Y3GaO6(110)/TiP2S6(110) interface by r2SCAN+rVV10 → work of separation 0.247 J/m², shortest distance across 2.77 Å, interface dipole -0.365 eV
L12 Pd3Ti, +1.2% isotropic strain within the (111) plane by LDA → calculated band gap 0.0 eV
ZrCu2Na2S4 in C2/m, #12, at a temperature of 300 K by r2SCAN → median speed (heat carriers along the worst direction) 2.0 km/s, median lifetime (heat carriers along the worst direction) 6.5 ps
CaBr2 in Fm-3m, #225 by PET-MAD-S 1.6 (machine-learned potential) → volume 30 Å³ per atom; vs experiment: CaBr2 (Pnnm): volume 32.74 Å³/atom (diffraction)